First-principles data

[r2SCAN] PbAgLu [P-62m]: resistivity–mean free path product along the worst axis = 119 ×10⁻¹⁶ Ω m²
[r2SCAN+rVV10] Mo₂WSe₂S₄ [P3m1]: formation enthalpy = -0.85 eV per atom
[HSE06] CoMgBO₄ [Pnma], Be on the B site: acceptor level (-/0) above E_v = 1.38 eV, acceptor level (-/0) below E_c = 3.02 eV
[GW (G0W0 from HSE06)] orthorhombic LaTiO3 [Pnma]: calculated band gap E_g = 2.10 eV [measured: band gap 0.1 eV (300 K, optical conductivity)]
[r2SCAN with HSE06 band edges] Be₂BaSi₂O₇ [Pmn2₁], Si monovacancy (remark: further charges may be stable): double acceptor level (2-/-) above E_v = 3.22 eV, double acceptor level (2-/-) below E_c = 4.42 eV, triple acceptor level (3-/2-) above E_v = 4.19 eV, triple acceptor level (3-/2-) below E_c = 3.44 eV, transition level (4-/3-) above E_v = 4.28 eV, transition level (4-/3-) below E_c = 3.35 eV
[r2SCAN] Ce₂SbS₅Br [P2₁/c]: absolute value of the nuclear quadrupole coupling constant of bromine = 18.6 MHz, highest ν_NQR(Br) = 9.64 MHz
[r2SCAN] Y₂Ba₂O₅ [C2/m]: shortest Y–O bond length = 2.21 Å, shortest Ba–O bond length = 2.66 Å
[PBEsol] Eu2SeTe [Pmmn]: lowest Γ-point phonon frequency excluding acoustic modes (imaginary reported as negative) = 50.85 cm^-1